DFT results

tetragonal Mg2SSe (I-42d), -3% (001) biaxial strain / PET-OMAD-S+D3(BJ) (machine-learned potential) / energy difference ΔE with respect to the unstrained lattice: 5.599 meV per atom / average in-plane stress (tensile positive): -1.398 GPa
monoclinic Ba2GeSe4 (P2_1/m) / r²SCAN + spin-orbit coupling / undoped Seebeck coefficient at 900 K: 133 uV/K
Ni40W30B20P10 glass / DFT (r2SCAN) (remark: a learned potential made the glass) / volumetric mass density: 12.14 g cm⁻³ / average atomic coordination: 11.5 / average bond length: 2.508 Å / formation energy: -0.0784 eV atom⁻¹
tetragonal NbVMo (I4mm) / DFT (r2SCAN) / EFG V_zz (Nb): -3.02 ×10²¹ V/m² / asymmetry parameter of the electric field gradient at Nb: 0.00 / modulus of the niobium nuclear quadrupole coupling e²Qq/h: 23.4 MHz / highest-frequency Nb NQR line: 3.90 MHz / EFG V_zz (V): 0.46 ×10²¹ V/m² / asymmetry parameter of the electric field gradient at V: 0.00
K2Mn3(HPO3)4 (R-3m) / r²SCAN+U / convex hull distance ΔE_hull: 0.0 meV per atom / ρ_calc: 3.10 g cm⁻³
rhombohedral Nd6NpO12 (R-3) / hybrid DFT (HSE06) (remark: 4f levels left out) / computed minimum direct energy gap: 3.70 eV
ScHfRh (P4/nmm) / DFT (r2SCAN) / size of the spin moment per scandium atom with spin-orbit interaction included: 0.35 Bohr magnetons / total spin magnetic moment with spin-orbit coupling: 0.70 μB per formula unit
trigonal EuMg2Sb2 (P-3m1) / r²SCAN+rVV10 / DOS effective mass m_d* of the conduction band: 1.4 m0 / N_c at 300 K: 4.1e+19 per cm³ / separation between the lowest conduction band and the next one of the same spin: 0.29 eV / effective mass of holes: 2.7 m0 / hole density-of-states effective mass: 3.5 m0 / valence band effective density of states N_v at 300 K: 1.7e+20 per cm³
monoclinic Y2CuZn2 (C2/m) / DFT (r2SCAN) / width of the energy range where the principal components of Re ε differ in sign: 0.00 eV / absorptive part ε_2 of the interband dielectric function averaged from 800 to 2500 nm: 47
tetragonal Tb2MgGe2 (P4/mbm) / DFT (r2SCAN) / elastic tensor component C11: 134 GPa / elastic tensor component C12: 44.2 GPa / elastic tensor component C13: 52.4 GPa / elastic tensor component C33: 144 GPa / elastic tensor component C44: 80.7 GPa / elastic tensor component C66: 70.4 GPa
hexagonal Cu3Sn (P6_3/mmc) / DFT (r2SCAN) / ρ_calc: 9.15 g cm⁻³ / energy above the convex hull of competing phases: 26 meV per atom / E_coh: 3.71 eV atom⁻¹ / N(E_F): 0.24 per eV per atom [expt.: Cu3Sn (orthorhombic Cu3Ti type, Pmmn): density 8.9 g/cm³]
tetragonal AgPdRhF6 (P4_2nm) / DFT (r2SCAN) / closest Rh–F contact distance: 1.99 Å / closest Pd–F contact distance: 2.19 Å / closest Ag–F contact distance: 2.29 Å
CdI2-type CoBr2 / B3LYP (remark: it relaxed far from the starting structure) / spin contribution to the Co magnetic moment: 2.65 Bohr magnetons [expt.: ordered moment 2.8 μB (for Co, neutron diffraction)]
orthorhombic Rh2GeP (Pmc2_1) / DFT (r2SCAN) / real part ε_1 of the complex permittivity for 633 nm light: 14 / Im(ε) at 633 nm: 17
hexagonal Cu3Ni3Sn2 (P-6m2), periodic 1/1 multilayer / SCAN+rVV10 / power reflection coefficient at 589 nm: 52.38 % / index of refraction at 589 nm: 2.464 / absorption index k at 589 nm: 2.949 / index of refraction at 193 nm: 1.579 / absorption index k at 193 nm: 2.088
Ruddlesden-Popper Sr2ZrO4 / hybrid DFT (HSE06) / ε_∞: 3.69 / RI: 1.92 / n_max − n_min: 0.023 / reflectance in the transparent region below the gap: 0.099 / electronic part of the polarisability (α_el): 12.2 Å³ per formula unit